First-principles data

At the r2SCAN+rVV10 and r2SCAN level, monoclinic Sn2WO5 (P21/c) shows a frequency of the most intense IR-active phonon of 513 cm⁻¹, a band strength A of the most intense IR absorption of 1444 km/mol, a summed IR intensity ΣI_IR of 9770 km/mol and a wavenumber of the highest-lying longitudinal polar phonon of 945 cm⁻¹.

According to r2SCAN, orthorhombic YRuAl (Pnma) has a number of electrons in occupied 4d states per Y atom of 2.0, an occupied Y 4d band centre relative to EF of -2.37 eV, a number of electrons in occupied 4d states per Ru atom of 7.7, an occupied Ru 4d band centre relative to EF of -1.94 eV, a number of electrons in occupied 3p states per Al atom of 2.0 and an occupied Al 3p band centre relative to EF of -2.94 eV.

According to r2SCAN, monoclinic Nb5W5Mo2 (C2/m) has a stiffness matrix element C11 of 419 GPa, a stiffness matrix element C12 of 161 GPa, a stiffness matrix element C13 of 160 GPa, a stiffness matrix element C22 of 370 GPa, a stiffness matrix element C23 of 216 GPa and a stiffness matrix element C33 of 372 GPa.

At the r2SCAN level, cubic HfIrCuSn (F-43m) shows an energy above the ground-state hull of 103 meV per atom, an E_coh per atom of 5.65 eV atom⁻¹, a crystal density of 13.78 g/cm^3 and a spin-orbit-corrected formation energy per atom of -0.489 eV atom⁻¹.

At the r2SCAN level, cubic Ca3TeO6 (calcium orthotellurate) (Ia-3) (remark: no self-trapped carrier was found) shows a self-trapping energy EST for electrons of 0.00 eV and a self-trapping energy EST of an electron polaron on a metal or metalloid atom of 0.00 eV.

According to PBEsol, rhombohedral CoPt3Al4 (R3) (pressurized to 6 GPa) has a wavenumber of the lowest-lying optical phonon at the Brillouin zone centre (negative if imaginary) of 104.3 cm⁻¹.

According to HSE06 + SOC, electrons in tetragonal Ca4GeS5 (I4) has a highest power factor normalised by the relaxation time at 300 K of 11 ×10¹⁰ W/(m K² s), a highest power factor normalised by the relaxation time at 600 K of 45 ×10¹⁰ W/(m K² s) and a highest power factor normalised by the relaxation time at 900 K of 79 ×10¹⁰ W/(m K² s).

According to PBEsol, IrGa (Pnma) has an atomic volume of 15 A^3/atom. In the lab, IrGa (Pm-3m) shows a volume of 13.55 Å³/atom (diffraction).

At the HSE06 level, RbKMnF4 (I4mm) shows a computed band-gap energy of 4.9 eV.

At the PET-MAD-S 1.6+D3(BJ) (machine-learned potential) level, rhombohedral BTeF (R3m) shows a wavenumber of the lowest-lying optical phonon at the Brillouin zone centre (negative if imaginary) of 192.9 cm⁻¹, an average κL at 300 K of 13.26 W m⁻¹ K⁻¹, a κ_lat ⊥ c at 300 K of 18.62 W m⁻¹ K⁻¹, a lattice thermal conductivity parallel to c (300 K) of 2.520 W m⁻¹ K⁻¹ and a Tr(κL)/3 at 300 K with zero isotopic mass variance of 13.75 W m⁻¹ K⁻¹.

According to r2SCAN, tetragonal MgTi2CoIr2Ga2 (P-4m2) has a bulk modulus B of 177 GPa.

According to r2SCAN with HSE06 band edges, Al on the Zr site (AlZr) in cubic Ba2PtZrO6 (Fm-3m) (remark: further charges may be stable) has an ε(0/-) − Ev of 0.55 eV and an Ec − ε(0/-) of 2.76 eV.

According to r2SCAN, the (100) cubic Co2VGa surface (Fm-3m) (outermost layer 2 Co, subsurface VGa) has a WF of 4.2 eV.

According to vdW-DF2, rhombohedral Cu2TiCl6 (R3) has a computed direct band gap of 1.038 eV.

According to r2SCAN, rhombohedral Sc2RhAl3 (R-3m) has a 450 nm reflectance of 44 %, a 550 nm reflectance of 56 %, a 633 nm reflectance of 60 % and a 650 nm reflectance of 61 %.

At the r2SCAN level, monoclinic Zr4Ag (C2/m) shows an atomic volume of 22 A^3/atom.